DFT results

[r2SCAN+rVV10] C4H10Cl4O2W (space group Cc): sizes of spin moments (with spin-orbit coupling, W) = 0.98 μB, net spin moment (with spin-orbit coupling) = 1.96 μB per formula unit
[r²SCAN] MoMn2Co (space group Fm-3m): wavelength (dip in reflectance) = 550 nm, reflectance (dip in reflectance) = 55 %
[WC] Ni2CuAl (space group P4/mmm): formation energy = -0.4 eV/atom [experiment: Ni2CuAl (alloy, Pm-3m): formation enthalpy -155.6 kJ/mol (high-temperature direct reaction calorimetry)]
[r²SCAN] CaFeSi (space group P4/nmm): magnetic moment = 0.0 μB/atom
[HSE06] GeSe (space group R-3m): electronic permittivity = 15.1, refractive index = 3.88, birefringence = 1.539, reflectance below the gap = 0.349, electronic polarisability = 9.34 Å³ per formula unit [experiment: GeSe (Pnma): refractive index 4.25 (at 589 nm)]
[r2SCAN with HSE06 band edges] RbBaScSi3O9 (space group P21/c), K on Ba's site, in the growth that favours it most (remark: further charges may be stable): formation energy with Fermi level in mid gap = -0.79 eV
[r2SCAN with HSE06 band edges] WMg3N4 (space group Pmn21), W vacancy (remark: further charges may be stable): zero phonon line (hole capture at charge 0) = 2.73 eV, relaxation energy (hole capture at charge 0) = 0.61 eV, mean phonon energy (hole capture at charge 0) = 60 meV, lower bound on the Huang Rhys factor (hole capture at charge 0) = 10.2, classical barrier to nonradiative capture (hole capture at charge 0) = 1.85 eV, emission peak if radiative (hole capture at charge 0) = 2.12 eV
[r2SCAN with HSE06 band edges] LN-type TiZnO3, Ti vacancy: zero phonon line (electron capture at charge +1) = 3.00 eV, relaxation energy (electron capture at charge +1) = 1.22 eV, mean phonon energy (electron capture at charge +1) = 89 meV, lower bound on the Huang Rhys factor (electron capture at charge +1) = 13.7, classical barrier to nonradiative capture (electron capture at charge +1) = 0.64 eV, emission peak if radiative (electron capture at charge +1) = 1.77 eV